C₁₀H₁₅N₃OS [P1̄] / r2SCAN+rVV10 / n(N 2p) per atom summed over filled states: 3.7 / occupied N 2p band center relative to the valence band maximum: -4.77 eV / n(S 3p) per atom summed over filled states: 3.9 / occupied S 3p band center relative to the valence band maximum: -3.08 eV
SrNiF₆(112̄0) (R3̄m) on TeO₂(101) (P4₁2₁2) / r2SCAN+rVV10 / ideal work of separation (W_sep): 0.458 J/m² / shortest film–substrate distance: 2.03 Å / interface dipole barrier: 1.94 eV
wurtzite-stannite Cu₂GeHgS₄ [Pmn2₁], under biaxial strain of +1.5% in the (010) plane / HSE06 hybrid DFT / calculated smallest direct gap: 1.210 eV / strain-induced change in total energy: 3.383 meV per atom / average of the two in-plane principal stresses (tension taken as positive): 1.879 GPa [experiment: unstrained Cu2GeHgS4 (high-temperature orthorhombic, Pmn21): band gap 1.6 eV]
Ir-Pt compound IrPt [I4₁/amd] / r2SCAN-L / atomic volume: 15 Å3/atom
silver indium sulfide [R3̄m], antisite In on the S sublattice / HSE06 hybrid DFT (remark: further charges may be stable) / (3+/2+) triple donor level above the valence band: 0.82 eV / (3+/2+) triple donor level below the conduction band: 0.09 eV / (2+/+) double donor level above the valence band: 0.87 eV / (2+/+) double donor level below the conduction band: 0.04 eV / (+/0) donor level above the valence band: 0.90 eV / (+/0) donor level below the conduction band: 0.01 eV
FSe [P1] / r2SCAN+rVV10 / hole mass 5° off the bc-plane normal: 1.4 m0 / m_h* (4° from b): 1.6 m0 / effective hole mass along the ab-plane normal: 48 m0
indium iridium oxide In₆IrO₁₂ [R3̄] / r2SCAN meta-GGA / mass density: 7.66 g/cc / decomposition energy (negative if stable): 22 meV per atom / atomization energy per atom: 4.52 eV/atom
cesium silver tin chloride CsAgSnCl₆ [P312] / MACE-MPA-0 (machine-learned potential) / G_H: 3.12 GPa / E_VRH: 8.47 GPa / stiffness matrix element C11: 20.36 GPa / stiffness matrix element C12: 13.57 GPa / stiffness matrix element C13: 6.29 GPa / stiffness matrix element C33: 9.08 GPa
Hf5Mn4Ag [P4/mmm] / r2SCAN meta-GGA / N(E_F) with SOC: 0.70 per eV per atom
thallium cadmium vanadium fluoride Tl₃Cd₂VF₉ [P3̄m1] / r2SCAN+U / magnetic moment per atom: 0.2 μB per atom
AgBa₂O₆Te [Fm3̄m] / r2SCAN meta-GGA / first-neighbor distance r(Te–O): 1.94 Å / first-neighbor distance r(Ag–O): 2.24 Å / first-neighbor distance r(Ba–O): 2.96 Å
CuInSSe [I2₁2₁2₁] / HSE06 hybrid DFT / valence band complexity factor N_v*K* from HSE06: 1.4 / minimum effective mass of holes over all directions at the HSE06 level: 0.89 m0 / largest principal hole effective mass (HSE06): 0.90 m0 / minimum same-k energy spacing between the topmost valence band and the next near the valence band maximum in HSE06: 0.01 eV / assured valence-band Fermi surface complexity factor N_v*K* from HSE06: 1.4 / assured hole density-of-states effective mass (HSE06): 1.09 m0
C₁₀H₁₆O₁₀Zn [P1̄], valence-band holes / HSE06+SOC (remark: The holes are so heavy that they may hop rather than move in bands, which the calculation assumes) / thermoelectric power (TEP) at 600 K with doping of 1e+18 per cubic centimetre: 724 μV K⁻¹ / thermoelectric power (TEP) at 600 K with doping of 1e+19 per cubic centimetre: 526 μV K⁻¹ / thermoelectric power (TEP) at 600 K with doping of 1e+20 per cubic centimetre: 327 μV K⁻¹ / thermoelectric power (TEP) at 600 K with doping of 1e+21 per cubic centimetre: 124 μV K⁻¹
Hf-Co-Ga compound HfCoGa₂ [I4mm] / r2SCAN meta-GGA / atomic volume: 15 Å3/atom [experiment: volume 15.17 Å³/atom (diffraction)]
ZrNi3Ge2Si2 [Pm] / SevenNet-l3i5 (machine-learned potential) (remark: without LO-TO splitting) / highest Γ-point phonon frequency: 458 cm^-1
sodium promethium bismuth telluride Na₃PmBi₂Te₆ [C2/m] / r2SCAN+rVV10 shifted to the HSE06 gap / refractive index at 589 nm normal to the ab plane: 3.54 / refractive index along the b axis at 589 nm: 4.25 / refractive index at 589 nm for light polarized along a: 4.26